DFT results

compound & symmetry & experiment & theory & remark & top optical phonon [cm⁻¹] \\
\hline
W$_2$CSi & Pmm2 & - & PBEsol & without LO-TO splitting & 651 \\
ordered Ba$_{0.5}$Ca$_{0.5}$F$_2$ & Cmc2$_1$ & - & r2SCAN & without LO-TO splitting & 437 \\
2H-CdI$_2$ & P$\bar{3}$m1 & - & r²SCAN+rVV10 & without LO-TO splitting & 135 \\
low quartz (SiO$_2$) & - & highest zone-centre phonon 1157 cm⁻¹ (1.5 K, infrared reflectivity fit) & PET-OMat-S (machine-learned potential) & without LO-TO splitting & 1134 \\
Al$_2$S$_3$ & R$\bar{3}$c & - & r2SCAN & without LO-TO splitting & 411 \\
RbSc$_2$NTe$_2$ & P4/mmm & - & r2SCAN & without LO-TO splitting & 381 \\
TiCuAl & I4mm & - & PET-OMAD-S (machine-learned potential) & without LO-TO splitting & 301 \\
MgSiSe$_3$ & R$\bar{3}$ & - & PET-OMAD-S (machine-learned potential) & without LO-TO splitting & 396 \\